DFT results

Task: estimate the r2SCAN meta-GGA result for Er₂CdGe₂ (space group P4/mbm).
Answer: volume 21.6 Å³/atom

Task: estimate the r2SCAN meta-GGA result for Nb4MoS8 (space group P63/mmc).
Answer: volume 18.4 Å³/atom

Task: estimate the MACE-MPA-0 (machine-learned potential) result for Cu2ZnSiS2Se2 (space group Fmm2).
Answer: volume 20.1 Å³/atom

Q: What does PET-OMat-S (machine-learned potential) give for NbSn2 (space group Fddd) (+0.8% biaxial strain in the (001) plane)?
A: The volume is 23.1 Å³/atom.
When unstrained NbSn2 (Fddd) is measured, the volume is 22.19 Å³/atom (diffraction).

Task: estimate the OFR2 result for TiGaB (space group P6̄m2) (biaxially strained by -1% in the (0001) plane).
Answer: volume 11.9 Å³/atom

Q: What does r2SCAN+rVV10 give for CuHg₂GaSe₄ (space group I4̄)?
A: The volume is 25.0 Å³/atom.

Q: What does r2SCAN+U give for CaPu₂B₁₀O₁₉ (space group C2)?
A: The volume is 10.1 Å³/atom.

Task: estimate the r2SCAN meta-GGA result for cupric bisulfate (space group P2₁/c).
Answer: volume 11.5 Å³/atom

Task: estimate the r2SCAN+rVV10 result for BaSr₃Cu₂O₄Se₂ (space group I4mm).
Answer: volume 18.1 Å³/atom

Task: estimate the GGA-PBEsol result for RbLi₂BiBr₆ (space group R3̄).
Answer: volume 34.1 Å³/atom

Q: What does PET-OMat-S (machine-learned potential) give for TiCoGe (space group Pnma)?
A: The volume is 13.9 Å³/atom.

Task: estimate the HSE06+D3 result for chalcopyrite copper aluminium ditelluride.
Answer: volume 26.3 Å³/atom